{"formula": "NiRh₂Cu₆", "sg": "P1̄", "xc": "DFT (r2SCAN)", "C45 [GPa]": -25.0, "C46 [GPa]": 12.2, "C56 [GPa]": -7.5}
{"formula": "glassy 83.1HfO₂-9.3Ta₂O₅-7.7ZrO₂ (mol%)", "xc": "DFT (r2SCAN)", "remark": "a learned potential made the glass", "static k value": 19.594}
{"formula": "Bi₄O₄Se₃", "sg": "Amm2", "xc": "DFT (r2SCAN)", "percentage change in lattice constant a for a volume change of 1%": 0.28, "Δb/b (%) per 1% ΔV/V": 0.17, "percent change in lattice parameter c per 1% change in volume": 0.55}
{"formula": "Zn₀.₆₂₅Mg₀.₃₇₅TiO₃", "sg": "R3̄", "case": "configurationally random alloy", "xc": "DFT (r2SCAN)", "mixing enthalpy [meV per atom]": -0.9, "regular-solution coefficient of the mixing energy [eV per shared site]": -0.018, "crystal density [g/cm3]": 4.71, "excess volume over the linear Vegard interpolation between end members [%]": 0.0}
{"formula": "MnCr₂IrO₈", "sg": "Cmmm", "xc": "r²SCAN+U", "site-resolved magnetic moment (Mn) [μB]": 2.72, "site-resolved magnetic moment (Cr) [μB]": 2.05, "site-resolved magnetic moment (Ir) [μB]": -0.65}
{"formula": "Ti₄NbNi", "sg": "P4/mmm", "xc": "r²SCAN + spin-orbit coupling", "orbital magnetic moment of nickel with spins along c [μB]": 0.007}
{"formula": "ScCu₆Si₂", "sg": "P4/mmm", "xc": "DFT (r2SCAN)", "mean Bader basin volume V_Bader of Sc [Å3]": 11.3, "mean Bader basin volume V_Bader of Cu [Å3]": 12.4, "mean Bader basin volume V_Bader of Si [Å3]": 16.4}
{"formula": "ordered YTiSi₀.₂₅Ge₀.₇₅", "sg": "I4mm", "xc": "vdW-DF3-opt1", "E_f [eV per atom]": -0.75}
{"formula": "SrGa₂O₄", "sg": "P2₁/c", "xc": "r²SCAN shifted to the HSE06 gap", "static refractive index n(0)": 1.74, "high-frequency dielectric constant": 3.02, "refractive index at 589 nm": 1.76, "birefringence in the long-wavelength limit": 0.031, "birefringence value (Δn) at λ = 589 nm": 0.032, "constringence": 43}
{"formula": "Sc₂Ni₂Sn", "sg": "P4/mbm", "case": "(201) face, top layer Ni, then Sc", "xc": "DFT (r2SCAN)", "surface energy γ [J/m2]": 1.34}
{"formula": "AlPN₂", "sg": "P4̄m2", "xc": "PET-OMat-S (machine-learned potential)", "lowest q = 0 optical phonon frequency ν_opt (minus sign if imaginary) [cm^-1]": -77.95}
{"formula": "SiP", "sg": "P6₃/mmc", "xc": "HSE06+D3", "calculated smallest direct band-gap energy Eg,dir [eV]": 2.24, "crystal density [g/cm3]": 2.54, "energy above the convex hull of competing phases [meV per atom]": 40, "experiment": "SiP (Cmc21): band gap = 1.71 eV, density = 2.4 g/cm³ (powder)"}
{"formula": "NiTe₂O₅", "sg": "Pnma", "case": "gap: HSE06, wavelength: 278, period: 112, width: 34, height: 168", "xc": "r²SCAN+U with the gap of HSE06, with independent particles", "film n at 278 nm": 2.69, "film extinction coefficient at 278 nm": 0.44}
{"formula": "ScGeTe", "sg": "P4/nmm", "xc": "DFT (r2SCAN)", "E_f [eV per atom]": -0.86}
{"formula": "Ge–Si₀.₃₄₃₇₅Ge₀.₆₅₆₂₅ heterointerface, pseudomorphic on Si(001)", "xc": "HSE06 + spin-orbit coupling", "CBO (Si₀.₃₄₃₇₅Ge₀.₆₅₆₂₅ − Ge) [eV]": -0.156, "VBO (Ge − Si₀.₃₄₃₇₅Ge₀.₆₅₆₂₅) [eV]": 0.369, "calculated energy gap of Ge [eV]": 0.455, "calculated energy gap of Si₀.₃₄₃₇₅Ge₀.₆₅₆₂₅ [eV]": 0.668}
{"formula": "K₄Ce₃PuS₈", "sg": "R3̄m", "xc": "r²SCAN+rVV10", "me* in the ab plane [m0]": 11}
{"formula": "V3AuN", "sg": "Cmmm", "xc": "r²SCAN + spin-orbit coupling", "μ_orb of Au (spins ∥ a) [μB]": 0.007}
{"formula": "Hf₂ONCl₂", "sg": "R3m", "xc": "DFT (r2SCAN)", "net magnetic moment μ [μ_B/atom]": 0.00}
{"formula": "ilmenite-type ZnTiO3", "sg": "R-3", "xc": "DFT (r2SCAN)", "root-mean-square displacement of Zn along one axis at 0 K [Å]": 0.042, "root-mean-square displacement of Ti along one axis at 0 K [Å]": 0.039, "root-mean-square displacement of O along one axis at 0 K [Å]": 0.054}
{"formula": "In4Ga3As3Sb4", "sg": "P1", "case": "Zn substituting for In (site 1 of 4), 1 in 8", "xc": "BEEF-vdW", "remark": "doubtful: it includes the strain energy of another functional's geometry", "ΔE_sub [eV]": 0.20}
{"formula": "CaPdZnSi2", "sg": "I-4m2", "xc": "DFT (r2SCAN)", "resistivity ρa at room temperature [μΩ-cm]": 12, "electrical resistivity along the c axis at room temperature [μΩ-cm]": 9.7}
{"formula": "K₂ZnSb(SH)S₃", "sg": "P1̄", "case": "S-site Br (Br(S)), site 2i at 0.01 0.8 0.29", "xc": "r²SCAN with HSE06 band edges", "ZPL position for hole capture by a center of charge 0 [eV]": 1.99, "Franck–Condon relaxation energy on hole trapping by the 0 charge state [eV]": 0.93, "average vibrational quantum for hole capture by a center of charge 0 [meV]": 19, "lower bound on the Huang–Rhys factor S for hole capture in charge state 0": 49.0, "classical hole capture barrier (q = 0) [eV]": 0.30, "vertical emission energy for radiative hole capture by the 0 state [eV]": 1.06}
{"formula": "Cu₂MgSiSe₄(110) on AlInN₂(010) [wurtzite (10-10)]", "xc": "r²SCAN+rVV10 with HSE06 band edges", "VBO (Cu₂MgSiSe₄ − AlInN₂) [eV]": 0.50, "CBO (Cu₂MgSiSe₄ − AlInN₂) [eV]": 0.10}
{"formula": "glassy Si₄₀N₄₀O₂₀", "case": "Si-site Fe (Fe(Si)), mean over sites", "xc": "DFT (r2SCAN)", "remark": "the same calculation in HSE06 failed its lab check in oxides; a learned potential made the glass", "(1+/0) thermodynamic transition level above the valence band edge [eV]": -0.20, "(0/1-) thermodynamic transition level above the valence band edge [eV]": 0.72, "(1-/2-) thermodynamic transition level above the valence band edge [eV]": 2.70}
{"formula": "Sb₈Se₃", "sg": "R3̄m", "xc": "r²SCAN+rVV10", "incompressibility [GPa]": 38}
{"formula": "6H-CaAlSi", "sg": "P63/mmc", "xc": "DFT (r2SCAN)", "ε″ (interband, 0.5 eV)": 34, "ε″ (interband, 0.75 eV)": 12, "ε″ (interband, 1 eV)": 8.9, "ε″ (interband, 1.25 eV)": 13, "ε″ (interband, 1.5 eV)": 10, "ε″ (interband, 2 eV)": 8.9}
{"formula": "Zr₄CuGa₃", "sg": "Pmm2", "xc": "DFT (r2SCAN)", "ωp [eV]": 3.48, "Fermi velocity vF (rms) [×10⁵ m/s]": 3.14, "ρ0λ product [×10⁻¹⁶ Ω m²]": 13.4, "lowest plasma frequency ωp [eV]": 2.51, "ħω_p (max) [eV]": 4.47, "electrical resistivity times electron mean free path (ρ·λ) for transport along the best axis [×10⁻¹⁶ Ω m²]": 8.41}
{"formula": "Hf2ZrSn", "sg": "Cmcm", "case": "119Sn Mössbauer spectrum", "xc": "DFT (r2SCAN)", "isomeric shift of Sn referred to CaSnO₃ or SnO₂ [mm/s]": 1.64, "quadrupole splitting ΔEQ of Sn [mm/s]": 0.32, "zz component of the Sn electric-field-gradient tensor in its principal axis system [×10²¹ V/m²]": -3.84, "η of the EFG at Sn": 0.17}
{"formula": "Ba(OH)2·H2O", "sg": "Pmc21", "xc": "r²SCAN+rVV10", "mean Bader basin volume V_Bader of Ba [Å3]": 24.0, "mean Bader basin volume V_Bader of O [Å3]": 16.9, "mean Bader basin volume V_Bader of H [Å3]": 2.1}
{"formula": "Al₄InGaP₄As₂", "sg": "Cm", "case": "+3% uniaxial strain along [001]", "xc": "DFT (r2SCAN)", "hole effective mass mh* harmonically averaged over directions [m0]": 0.273, "elastic strain energy [meV per atom]": 7.433, "axial stress under uniaxial loading (tensile positive) [GPa]": 3.653}
{"formula": "CrP2", "sg": "C2/m", "case": "(100) surface, 10.6 Å film", "xc": "MS1", "workfunction [eV]": 4.57}
{"formula": "Si₃Bi₄", "sg": "P4̄3m", "xc": "HSE06+D3(BJ)", "calculated VBM–CBM gap [eV]": 0.40}